{"compound": "Ti4CN3", "space_group": "Pm-3m", "method": "PET-OMAD-S (machine-learned potential)", "lowest Γ-point phonon frequency excluding acoustic modes (imaginary reported as negative) [cm^-1]": 267.0, "isotropically averaged linear thermal expansion coefficient (TEC) at 300 K [×10⁻⁶ K⁻¹]": 6.287, "Grüneisen parameter at 300 K": 1.692, "heat capacity Cp at 300 K [J/(mol K)]": 143.04, "entropy at 298.15 K [J/(mol K)]": 110.00}
{"compound": "Na1 Nb3 O6", "space_group": "#71", "method": "PBEsol, quasi-harmonic to first order, at constant pressure, with the electrons' part, if any", "isobaric heat capacity Cp at 300 K (PBEsol) [J/(mol K)]": 197}
{"compound": "Ge1 La1 Ni1", "space_group": "#62", "method": "a learned potential, quasi-harmonic to first order, at constant pressure, on a structure that the potential relaxed and DFT didn't", "constant-pressure heat capacity at 300 K from a machine-learning potential [J/(mol K)]": 75.0}
{"compound": "ordered Ba0.875Sr0.125", "space_group": "#229", "method": "PBEsol, quasi-harmonic to first order, at constant pressure, with the electrons' part, if any", "isobaric heat capacity Cp at 300 K (PBEsol) [J/(mol K)]": 26.0}
{"compound": "B4 Hf1 Nb1", "space_group": "#47", "method": "PET-OMAD-S (machine-learned potential)", "isotropically averaged linear thermal expansion coefficient (TEC) at 300 K [×10⁻⁶ K⁻¹]": 6.620, "Grüneisen parameter at 300 K": 1.673, "heat capacity Cp at 300 K [J/(mol K)]": 100.08, "entropy at 298.15 K [J/(mol K)]": 84.54}
{"compound": "perovskite KMgF3", "space_group": "Pm-3m", "method": "PBE", "isotropically averaged linear thermal expansion coefficient (TEC) at 300 K [×10⁻⁶ K⁻¹]": 19.96, "Grüneisen parameter at 300 K": 1.464, "heat capacity Cp at 300 K [J/(mol K)]": 112.15, "entropy at 298.15 K [J/(mol K)]": 127.05, "experimental value": "Grüneisen parameter 1.6"}
{"compound": "face-centered cubic iridium (Ir)", "system": "at 8 GPa", "method": "PBEsol", "isotropically averaged linear thermal expansion coefficient (TEC) at 300 K [×10⁻⁶ K⁻¹]": 5.410, "Grüneisen parameter at 300 K": 2.380, "heat capacity Cp at 300 K [J/(mol K)]": 24.67, "entropy at 298.15 K [J/(mol K)]": 34.04, "experimental value": "Ir (Fm-3m) at ambient pressure: Grüneisen parameter 1.97, heat capacity 25.8 J/(mol K) (293 K, listed as c_v); Ir (cubic, Fm-3m) at ambient pressure: standard entropy 35 J/(mol K); Ir (fcc, Fm-3m) at ambient pressure: linear thermal expansion coefficient 6.5 10⁻⁶/K (293 to 373 K)"}
{"compound": "B2 BeRh", "method": "PBEsol", "isotropically averaged linear thermal expansion coefficient (TEC) at 300 K [×10⁻⁶ K⁻¹]": 8.681, "Grüneisen parameter at 300 K": 1.795, "heat capacity Cp at 300 K [J/(mol K)]": 42.36, "entropy at 298.15 K [J/(mol K)]": 44.02}
{"compound": "Li1 Ni3 O4", "space_group": "#12", "method": "r²SCAN+U, harmonic, at constant volume", "phonon heat capacity at 298 K in the harmonic approximation (r2SCAN+U) [J/(mol K)]": 156.0}
{"compound": "K1 Mn1 O4 V1", "space_group": "#29", "method": "a learned potential, harmonic, at constant volume, on a structure that the potential relaxed and DFT didn't", "harmonic heat capacity at 298 K by a learned potential [J/(mol K)]": 135.8}
{"compound": "CoO2", "space_group": "Pbcn", "method": "PET-OMat, harmonic (on a structure that the potential relaxed and DFT didn't)", "upper edge divided by lower edge of the lowest-frequency gap in the phonon spectrum computed with a machine-learning force field (1 without a gap)": 1.07, "zero-point energy from a machine-learned potential [meV atom⁻¹]": 77.4, "vibrational entropy at 298 K by a learned potential [J/(mol K)]": 42.0, "harmonic heat capacity at 298 K by a learned potential [J/(mol K)]": 53.4}
{"compound": "Cd1 Hg2 Li4 Pd1", "space_group": "#139", "method": "PBEsol, quasi-harmonic to first order, at constant pressure, with the electrons' part, if any", "isobaric heat capacity Cp at 300 K (PBEsol) [J/(mol K)]": 195.2}
{"compound": "w-boron nitride (BN)", "space_group": "#186", "system": "at 16 GPa", "method": "PBE", "entropy at 298.15 K [J/(mol K)]": 6.418, "experimental value": "BN (phase not stated) at ambient pressure: standard entropy 14.8 J/(mol K) (298 K)"}
{"compound": "thallium bismuth disulfide (TlBiS2)", "space_group": "#166", "method": "PBEsol", "lowest Γ-point phonon frequency excluding acoustic modes (imaginary reported as negative) [cm^-1]": 42.86, "isotropically averaged linear thermal expansion coefficient (TEC) at 300 K [×10⁻⁶ K⁻¹]": 19.40, "Grüneisen parameter at 300 K": 1.809, "heat capacity Cp at 300 K [J/(mol K)]": 99.36, "entropy at 298.15 K [J/(mol K)]": 179.08}
{"compound": "matlockite (PbFCl)", "space_group": "#129", "method": "PET-OMAD-S (machine-learned potential)", "lowest Γ-point phonon frequency excluding acoustic modes (imaginary reported as negative) [cm^-1]": 45.32, "isotropically averaged linear thermal expansion coefficient (TEC) at 300 K [×10⁻⁶ K⁻¹]": 31.66, "CTE perpendicular to c at 300 K [×10⁻⁶ K⁻¹]": 33.51, "c-axis coefficient of thermal expansion (CTE) at 300 K [×10⁻⁶ K⁻¹]": 27.97, "Grüneisen parameter at 300 K": 2.554, "heat capacity Cp at 300 K [J/(mol K)]": 76.86}
{"compound": "ordered InSb0.25P0.75", "space_group": "#215", "method": "PET-OMAD-S (machine-learned potential)", "isotropically averaged linear thermal expansion coefficient (TEC) at 300 K [×10⁻⁶ K⁻¹]": 6.471, "Grüneisen parameter at 300 K": 0.795, "heat capacity Cp at 300 K [J/(mol K)]": 46.44, "entropy at 298.15 K [J/(mol K)]": 70.70}
{"compound": "rock-salt columbium carbide (NbC)", "method": "PBEsol", "isotropically averaged linear thermal expansion coefficient (TEC) at 300 K [×10⁻⁶ K⁻¹]": 5.381, "Grüneisen parameter at 300 K": 1.867, "heat capacity Cp at 300 K [J/(mol K)]": 37.24, "entropy at 298.15 K [J/(mol K)]": 34.02, "experimental value": "linear thermal expansion coefficient 6.7 10⁻⁶/K (fcc), heat capacity 36.23 J/(mol K) (single crystal, 298 K), standard entropy 34.98 J/(mol K) (single crystal, 298 K)"}
{"compound": "Cl1 F4 Pb2 Rb1", "space_group": "#123", "method": "PBEsol, harmonic", "upper bound over lower bound of the lowest phononic bandgap from DFT-PBEsol (taken as 1 without a gap)": 1, "PBEsol zero-point energy [meV atom⁻¹]": 28.9, "S_vib (298 K, PBEsol) [J/(mol K)]": 304.8}
{"compound": "LaIr5Ge3", "space_group": "Pnma", "system": "element: Ge", "method": "a learned potential, harmonic, at constant volume, on a structure that the potential relaxed and DFT didn't", "harmonic heat capacity at 298 K by a learned potential [J/(mol K)]": 213.3}
{"compound": "Au1 Pt3", "space_group": "#221", "method": "PBEsol", "isotropically averaged linear thermal expansion coefficient (TEC) at 300 K [×10⁻⁶ K⁻¹]": 9.146, "Grüneisen parameter at 300 K": 2.643, "heat capacity Cp at 300 K [J/(mol K)]": 101.92, "entropy at 298.15 K [J/(mol K)]": 166.28}
{"compound": "Ba1 H1 Pb1 Tl1", "space_group": "#156", "system": "element: Ba", "method": "PET-OMAD, harmonic, at constant volume, on a structure that the potential relaxed and DFT didn't", "harmonic heat capacity at 298 K by a learned potential [J/(mol K)]": 86.8}
{"compound": "ordered Zr0.5Ti0.5B2", "space_group": "#191", "method": "r²SCAN, quasi-harmonic to first order, at constant pressure, with the electrons' part, if any", "Cp(300 K) from r2SCAN [J/(mol K)]": 46.8}
{"compound": "As1 Be1 Ni1", "space_group": "#216", "system": "element: Be", "method": "a learned potential, harmonic, on a structure that the potential relaxed and DFT didn't", "upper edge divided by lower edge of the lowest-frequency gap in the phonon spectrum computed with a machine-learning force field (1 without a gap)": 1.06, "zero-point energy from a machine-learned potential [meV atom⁻¹]": 44.0, "vibrational entropy at 298 K by a learned potential [J/(mol K)]": 79.8, "centroid of the Be partial VDOS from a machine-learned force field (MLFF) [cm^-1]": 319, "1D u_rms (Be, 298 K, ML potential) [Å]": 0.126}
{"compound": "Ca1 H1 Nb1 O4", "space_group": "#4", "method": "a learned potential, harmonic, on a structure that the potential relaxed and DFT didn't", "upper edge divided by lower edge of the lowest-frequency gap in the phonon spectrum computed with a machine-learning force field (1 without a gap)": 1.02, "zero-point energy from a machine-learned potential [meV atom⁻¹]": 104.0, "vibrational entropy at 298 K by a learned potential [J/(mol K)]": 116.2}
{"compound": "B6 Sc1 Ti2", "space_group": "#166", "method": "PET-OMAD-S (machine-learned potential)", "isotropically averaged linear thermal expansion coefficient (TEC) at 300 K [×10⁻⁶ K⁻¹]": 5.656, "Grüneisen parameter at 300 K": 1.189, "heat capacity Cp at 300 K [J/(mol K)]": 137.43, "entropy at 298.15 K [J/(mol K)]": 88.875}
{"compound": "Ba1 O2 Rb2", "space_group": "#164", "system": "element: Ba", "method": "PET-MAD, harmonic (on a structure that the potential relaxed and DFT didn't)", "upper edge divided by lower edge of the lowest-frequency gap in the phonon spectrum computed with a machine-learning force field (1 without a gap)": 1.24, "zero-point energy from a machine-learned potential [meV atom⁻¹]": 27.2, "vibrational entropy at 298 K by a learned potential [J/(mol K)]": 196.5, "harmonic heat capacity at 298 K by a learned potential [J/(mol K)]": 118.0, "centroid of the Ba partial VDOS from a machine-learned force field (MLFF) [cm^-1]": 84, "1D u_rms (Ba, 298 K, ML potential) [Å]": 0.126}
{"compound": "strontium trisulfide (SrS3)", "space_group": "#113", "method": "PET-OMAD, quasi-harmonic to first order, at constant pressure (on a structure that the potential relaxed and DFT didn't)", "constant-pressure heat capacity at 300 K from a machine-learning potential [J/(mol K)]": 94.4}
{"compound": "strontiofluorite (strontium difluoride) (SrF2)", "method": "PBEsol", "isotropically averaged linear thermal expansion coefficient (TEC) at 300 K [×10⁻⁶ K⁻¹]": 17.68, "Grüneisen parameter at 300 K": 1.665, "heat capacity Cp at 300 K [J/(mol K)]": 69.75, "entropy at 298.15 K [J/(mol K)]": 81.90, "experimental value": "linear thermal expansion coefficient 18.4 10⁻⁶/K (fluorite, 300 K), Grüneisen parameter 1.62 (CaF2 structure, thermodynamic), heat capacity 70 J/(mol K) (298 K), standard entropy 82.1 J/(mol K) (298 K)"}
{"compound": "TiNiSi-type LaPtSn", "space_group": "Pnma", "system": "element: Sn", "method": "PBEsol, harmonic, at constant volume", "harmonic lattice specific heat at 298 K computed with the PBEsol functional [J/(mol K)]": 73.2}
{"compound": "Ca3 P4 Y5", "space_group": "#166", "system": "element: Ca", "method": "PBEsol, harmonic", "upper bound over lower bound of the lowest phononic bandgap from DFT-PBEsol (taken as 1 without a gap)": 1.04, "PBEsol zero-point energy [meV atom⁻¹]": 33.3, "S_vib (298 K, PBEsol) [J/(mol K)]": 390, "Ca-projected mean phonon frequency from PBEsol [cm^-1]": 111, "PBEsol average force constant of calcium [N/m]": 31}
{"compound": "rock-salt CsF", "space_group": "Fm-3m", "method": "PET-OMAD-S (machine-learned potential)", "isotropically averaged linear thermal expansion coefficient (TEC) at 300 K [×10⁻⁶ K⁻¹]": 36.70, "Grüneisen parameter at 300 K": 1.812, "heat capacity Cp at 300 K [J/(mol K)]": 51.56, "entropy at 298.15 K [J/(mol K)]": 94.00, "experimental value": "linear thermal expansion coefficient 33.6 10⁻⁶/K (NaCl structure, 250 K), Grüneisen parameter 1.49 (298.15 K, thermodynamic), heat capacity 51.1 J/(mol K) (298 K), standard entropy 88.28 J/(mol K) (298 K)"}
{"compound": "Ni2VSe4", "space_group": "Cm", "system": "double counting: fixed, kelvin: 600", "method": "PBEsol+DMFT at 600 K with a fixed double counting", "magnetic-ion share of the DMFT DOS at the gap edge where that share is smaller (0 if gapless or if a wide band sets the gap) [%]": 0.0, "electronic heat capacity coefficient by DMFT [mJ/(mol K²)]": 30.8}